DFT results

MACE-MPA-0 (machine-learned potential) gives ScPbIO6 (P312) an average volume per atom of 15.4 Å3/atom. r2SCAN+rVV10 predicts that Pb4SnTe5 (R-3m) (remark: doubtful: it includes the strain energy of another functional's geometry) has a formation energy per atom of -0.46 eV atom⁻¹. r²SCAN predicts that YPdIn$_{2}$ (Cmcm, orthorhombic) has a Fermi-level DOS projected onto Y 4d orbitals (per eV per Y atom) of 0.74, a Fermi-level DOS projected onto Pd 4d orbitals (per eV per Pd atom) of 0.12, a Fermi-level DOS projected onto In 5s orbitals (per eV per In atom) of 0.030 and a Fermi-level DOS projected onto In 5p orbitals (per eV per In atom) of 0.28. r2SCAN+U gives BiNi$_{2}$BP$_{2}$O$_{10}$ (P2$_{1}$/m, monoclinic) a 44 component of the elastic stiffness tensor in Voigt notation of 62.2 GPa, a 55 component of the elastic stiffness tensor in Voigt notation of 69.8 GPa, a 66 component of the elastic stiffness tensor in Voigt notation of 64.1 GPa, a 15 component of the elastic stiffness tensor in Voigt notation of -7.6 GPa, a 25 component of the elastic stiffness tensor in Voigt notation of 20.5 GPa and a 35 component of the elastic stiffness tensor in Voigt notation of 11.1 GPa. r2SCAN+rVV10 predicts that RbCuPS$_{4}$ (I4/mcm, tetragonal) has an electric field gradient V$_{zz}$ at Rb of 3.73 ×10²¹ V/m², a Rb-site field-gradient asymmetry parameter of 0.00, a Rb quadrupolar coupling constant C$_{Q}$ (absolute value) of 12.0 MHz, a frequency of the uppermost Rb NQR line of 6.02 MHz, an electric field gradient V$_{zz}$ at Cu of -2.40 ×10²¹ V/m² and a Cu-site field-gradient asymmetry parameter of 0.31. r2SCAN+rVV10 with HSE06 band edges predicts that the CuPN$_{2}$ (110)/WSe$_{2}$ (0001) heterojunction, fit 2 has a ΔE$_{v}$ (CuPN$_{2}$ relative to WSe$_{2}$) of -0.951 eV and a ΔE$_{c}$ (CuPN$_{2}$ relative to WSe$_{2}$) of 0.922 eV. r²SCAN predicts that VMn$_{2}$GaO$_{6}$ (R3, rhombohedral) ((0001) plane strained biaxially by -0.8%) has a DOS within ~0.2 eV of E$_{F}$ of 0.235 states/eV per atom, a spin polarization near E$_{F}$ of 100 %, a maximum atom-resolved spin moment of 4.129 Bohr magnetons, an energy difference ΔE with respect to the unstrained lattice of 1.635 meV/atom and a mean biaxial stress (tension positive) of -3.068 GPa. r2SCAN+rVV10 predicts that Cs$_{2}$NaAs (P6$_{3}$/mmc, hexagonal) has an electron band mass of 0.20 m₀. r²SCAN gives Ca$_{3}$Th$_{2}$ZrP$_{6}$ (C2/m, monoclinic) an average volume per atom of 24.3 Å3/atom. r2SCAN + spin-orbit coupling gives Sc$_{2}$TiCo$_{3}$ (Cmmm, orthorhombic) a spin magnetization of 0.17 T. r2SCAN+rVV10 gives K$_{2}$LiInAs$_{2}$ (Cmce, orthorhombic) a ∂E$_{g}$/∂p of 111 meV/GPa, a calculated volume deformation potential of the band gap a$_{V}$ of -3.25 eV, a calculated dE_g^dir/d ln V of -3.53 eV and a modulus of hydrostatic compression of 29.2 GPa. r2SCAN+rVV10 predicts that tin(II) chloride (Pnma, orthorhombic) (cell parameters taken from SnBr$_{2}$) has an avg. NN distance r$_{NN}$ of 2.635 Å and a mean first-shell distance at the Cl site of 2.681 Å. r2SCAN+rVV10 predicts that Pt(IO3)4 (P-1) has a mean net atomic charge of Pt from Bader analysis of 1.73 e, a mean net atomic charge of I from Bader analysis of 2.70 e and a mean net atomic charge of O from Bader analysis of -1.04 e. r²SCAN gives Hf4BiSbP2 (P-6m2) a ρλ along the worst axis of 63.1 ×10⁻¹⁶ Ω m². HSE06 + spin-orbit coupling gives hole transport in Ag$_{2}$MgGaF$_{7}$ weberite (remark: The holes are so heavy that they may hop rather than move in bands, which the calculation assumes) a 300 K Seebeck coefficient when doped to 1e+18 carriers per cubic centimeter of 827 μV K⁻¹, a 300 K Seebeck coefficient when doped to 1e+19 carriers per cubic centimeter of 629 μV K⁻¹, a 300 K Seebeck coefficient when doped to 1e+20 carriers per cubic centimeter of 431 μV K⁻¹ and a 300 K Seebeck coefficient when doped to 1e+21 carriers per cubic centimeter of 234 μV K⁻¹. r²SCAN predicts that mercury(II) orthoborate (R-3c, rhombohedral) has a formation energy per atom of -1.42 eV atom⁻¹. r²SCAN predicts that YPdSi$_{2}$ (Cmcm, orthorhombic) has an electric field gradient V$_{zz}$ at Y of 3.69 ×10²¹ V/m², an Y-site field-gradient asymmetry parameter of 0.07, an electric field gradient V$_{zz}$ at Pd of -2.69 ×10²¹ V/m², a Pd-site field-gradient asymmetry parameter of 0.33, a Pd quadrupolar coupling constant C$_{Q}$ (absolute value) of 42.9 MHz and a frequency of the uppermost Pd NQR line of 12.6 MHz. r²SCAN gives Zr$_{3}$NiPd$_{2}$Zn$_{3}$ (P-62m, hexagonal) an average volume per atom of 16.7 Å3/atom. r²SCAN predicts that Ag2HgSnS2Se2 (Fmm2) (+2.4% biaxial strain in the (001) plane, other dimensions held) has a lowest optical phonon frequency at Γ (imaginary shown as negative) of 22.86 1/cm. HSE06 predicts that NaHg$_{3}$F$_{8}$ (Pm-3m, cubic) has a magnitude of the largest Hg magnetic moment within atomic spheres of 0.10 Bohr magnetons. r2SCAN+rVV10 predicts that downeyite (selenium(IV) oxide) has an E_above_hull of 0.0 meV/atom, an E$_{coh}$ per atom of 3.55 eV atom⁻¹ and a volumetric mass density of 4.24 g/cm^3. Experimentally, it has a density of 4.161 g/cm³ (selenolite, tetragonal, 299 K, X-ray diffraction). r2SCAN with HSE06 band edges predicts that crystalline NbTiN2 on amorphous Al2O3 (remark: a learned potential made the glass; doubtful) has a p-type Schottky barrier height of 4.889 eV. r²SCAN predicts that parahopeite (Zn$_{3}$(PO$_{4}$)$_{2}$·4H$_{2}$O) has a VB1–VB2 splitting of 0.00 eV. r2SCAN+rVV10 gives amorphous Al78Si17Sr5 oxide (remark: a learned potential made the glass) a harmonic heat capacity at 500 K of 0.952 J/(g K) and a harmonic heat capacity at 600 K of 1.00 J/(g K). EAM (force field) gives Au$_{2}$Ag (Immm, orthorhombic) an average volume per atom of 16.8 Å3/atom. r²SCAN predicts that Ba$_{2}$BiOsO$_{6}$ (R-3, rhombohedral) has an energy offset ΔE to the next same-spin valence band of 0.28 eV. r²SCAN predicts that TaW$_{2}$ (C2/m, monoclinic) has an imaginary part of the interband dielectric function at 0.5 eV of 68, an imaginary part of the interband dielectric function at 0.75 eV of 42, an imaginary part of the interband dielectric function at 1 eV of 31, an imaginary part of the interband dielectric function at 1.25 eV of 30, an imaginary part of the interband dielectric function at 1.5 eV of 27 and an imaginary part of the interband dielectric function at 2 eV of 22. r²SCAN gives Cu$_{6}$ZnSi (P-6m2, hexagonal) a 11 component of the elastic stiffness tensor in Voigt notation of 227 GPa, a 12 component of the elastic stiffness tensor in Voigt notation of 145 GPa, a 13 component of the elastic stiffness tensor in Voigt notation of 102 GPa, a 33 component of the elastic stiffness tensor in Voigt notation of 281 GPa and a 44 component of the elastic stiffness tensor in Voigt notation of 48.9 GPa. EV93 gives Fe2Pt (Fd-3m) (spins up-up-down-down) a DOS within ~0.2 eV of E$_{F}$ of 1.061 states/eV per atom and a maximum atom-resolved spin moment of 2.283 Bohr magnetons. r²SCAN predicts that Nb$_{5}$Ru$_{6}$Au (Immm, orthorhombic) has a plasma frequency of 2.61 eV, a v$_{F}$,rms of 2.16 ×10⁵ m/s, a product of resistivity and mean free path of 18.0 ×10⁻¹⁶ Ω m², an ω$_{p}$,min of 2.37 eV, a largest principal plasma frequency of 2.79 eV and a ρ × λ (best axis) of 16.1 ×10⁻¹⁶ Ω m². r²SCAN predicts that TaRu$_{2}$P (Pnma, orthorhombic) has a 44 component of the elastic stiffness tensor in Voigt notation of 135 GPa, a 55 component of the elastic stiffness tensor in Voigt notation of 150 GPa and a 66 component of the elastic stiffness tensor in Voigt notation of 205 GPa. GGA-PBEsol predicts that zinc telluride (Pmmn, orthorhombic) (remark: without LO-TO splitting) has an ω$_{max}$(Γ) of 205 1/cm. Experiment gives ZnTe (zinc blende, F-43m) a highest zone-centre phonon of 177 cm⁻¹ (single crystal, 300 K, off-resonance Raman).